Simulation summary

When Ba2Bi3 [Immm] is calculated with r2SCAN+rVV10, at 300 K with vibrations, the vibrationally corrected r²SCAN volume at 300 K is 39.24 Å³/atom. When it is measured, the volume is 38.43 Å³/atom (293 K, diffraction).